First-principles data

Within DFT-r2SCAN, orthorhombic SrMgGe in No. 62 (remark: without LO-TO splitting) is found to have a highest optical phonon frequency at Γ of 252 cm⁻¹. Within SevenNet-0 (machine-learned potential), cubic ZnNi2Sb in No. 225 (lattice fixed to that of MgNi2Sb) (remark: without LO-TO splitting) is found to have a highest optical phonon frequency at Γ of 131 cm⁻¹. triclinic ZnAl2Te3Se in No. 1 was studied in r2SCAN+rVV10 (remark: without LO-TO splitting), where its highest optical phonon frequency at Γ equals 350 cm⁻¹. Within MACE-MPA-0 (machine-learned potential), rhombohedral In4Al3As2Sb5 in No. 160 (+3% strain along [0001], no Poisson relaxation) (remark: without LO-TO splitting) is found to have a highest optical phonon frequency at Γ of 295 cm⁻¹. Within DFT-r2SCAN, rhombohedral GaAl6As5Sb2 in No. 160 (remark: without LO-TO splitting) is found to have a highest optical phonon frequency at Γ of 385 cm⁻¹. monoclinic CsNaCdO2 in No. 12 was studied in DFT-PBEsol (remark: without LO-TO splitting), where its highest optical phonon frequency at Γ equals 452 cm⁻¹. Within DFT-HSE06, TiRu3 in P63/mmc (on the lattice of MoRu3) (remark: without LO-TO splitting) is found to have a highest optical phonon frequency at Γ of 240 cm⁻¹. gadolinium aluminate perovskite was studied in DFT-PBEsol (remark: without LO-TO splitting), where its highest optical phonon frequency at Γ equals 723 cm⁻¹. Within DFT-PBEsol, hexagonal FeIrGa in No. 189 (remark: without LO-TO splitting) is found to have a highest optical phonon frequency at Γ of 257 cm⁻¹. Zn2Cr2O7 in C2/c was studied in r2SCAN+U (remark: without LO-TO splitting), where its highest optical phonon frequency at Γ equals 943 cm⁻¹. Within DFT-r2SCAN, rhombohedral K3AuC4N4 in No. 161 (remark: without LO-TO splitting) is found to have a highest optical phonon frequency at Γ of 2145 cm⁻¹. Within DFT-r2SCAN, tetragonal ordered Mg0.5Cd0.25Zn0.25Te in No. 115 (P = 6 GPa) (remark: without LO-TO splitting) is found to have a highest optical phonon frequency at Γ of 329 cm⁻¹. cubic Mn2FeAl in No. 216 was studied in DFT-HSE06 (remark: without LO-TO splitting), where its highest optical phonon frequency at Γ equals 277 cm⁻¹. Within DFT-r2SCAN, tetragonal In5GaSb6 in No. 115 (remark: without LO-TO splitting) is found to have a highest optical phonon frequency at Γ of 201 cm⁻¹. Within MACE-MPA-0 (machine-learned potential), orthorhombic W6B3C in No. 38 (remark: without LO-TO splitting) is found to have a highest optical phonon frequency at Γ of 542 cm⁻¹. monoclinic KCuH2 in No. 12 was studied in vdW-DF-cx (remark: without LO-TO splitting), where its highest optical phonon frequency at Γ equals 1324 cm⁻¹. Within SevenNet-l3i5 (machine-learned potential), Sn4Zn2S3Se3 in C2/m (remark: without LO-TO splitting) is found to have a highest optical phonon frequency at Γ of 223 cm⁻¹. Within DFT-r2SCAN, rhombohedral ordered GaAs0.25Sb0.75 in No. 160 (remark: without LO-TO splitting) is found to have a highest optical phonon frequency at Γ of 251 cm⁻¹. Within r2SCAN+U, rhombohedral NiMn2Ti3(PO4)6 in No. 146 (remark: without LO-TO splitting) is found to have a highest optical phonon frequency at Γ of 1263 cm⁻¹. Within N12, tetragonal AgCu2PTe4 in No. 121 (remark: without LO-TO splitting) is found to have a highest optical phonon frequency at Γ of 315 cm⁻¹. CdZn3O4 in P-43m was studied in DFT-PBEsol (remark: without LO-TO splitting), where its highest optical phonon frequency at Γ equals 510 cm⁻¹. double perovskite barium nickel tungstate was studied in r2SCAN+U (remark: without LO-TO splitting), where its highest optical phonon frequency at Γ equals 814 cm⁻¹. In the lab, Ba2NiWO6 (Fm-3m) shows a highest zone-centre phonon of 816 cm⁻¹ (powder, Raman). CsCl-type LaCd in Pm-3m was studied in MACE-MPA-0 (machine-learned potential) (remark: without LO-TO splitting), where its highest optical phonon frequency at Γ equals 102 cm⁻¹. anti-ThCr2Si2-type Gd2BiO2 was studied in DFT-r2SCAN (remark: without LO-TO splitting), where its highest optical phonon frequency at Γ equals 509 cm⁻¹. Within SevenNet-0 (machine-learned potential), tetragonal ordered Ba0.5Ca0.5Zr0.5Ti0.5O3 in No. 99 (remark: without LO-TO splitting) is found to have a highest optical phonon frequency at Γ of 794 cm⁻¹. tetragonal SrMg6Al2 in No. 123 was studied in PET-OMat-S (machine-learned potential) (remark: without LO-TO splitting), where its highest optical phonon frequency at Γ equals 310 cm⁻¹. orthorhombic MnSbO4 in No. 65 was studied in r2SCAN+U (remark: without LO-TO splitting), where its highest optical phonon frequency at Γ equals 751 cm⁻¹. Within r2SCAN+rVV10, triclinic YVSe4 in No. 2 (remark: without LO-TO splitting) is found to have a highest optical phonon frequency at Γ of 418 cm⁻¹. Within PBEsol+D3(BJ), CaO4Br2 in Ccce (remark: doubtful: it relaxed to a cell whose proportions differ from the given one's by over 8%; without LO-TO splitting) is found to have a highest optical phonon frequency at Γ of 696 cm⁻¹. monoclinic Ba3RhO6 in No. 12 was studied in DFT-r2SCAN (remark: has imaginary modes; without LO-TO splitting), where its highest optical phonon frequency at Γ equals 675 cm⁻¹. Within DFT-PBEsol, tetragonal Mg3Au2Ag in No. 123 (remark: without LO-TO splitting) is found to have a highest optical phonon frequency at Γ of 267 cm⁻¹. cubic cesium lead chloride was studied in r2SCAN+rVV10 (remark: without LO-TO splitting), where its highest optical phonon frequency at Γ equals 142 cm⁻¹.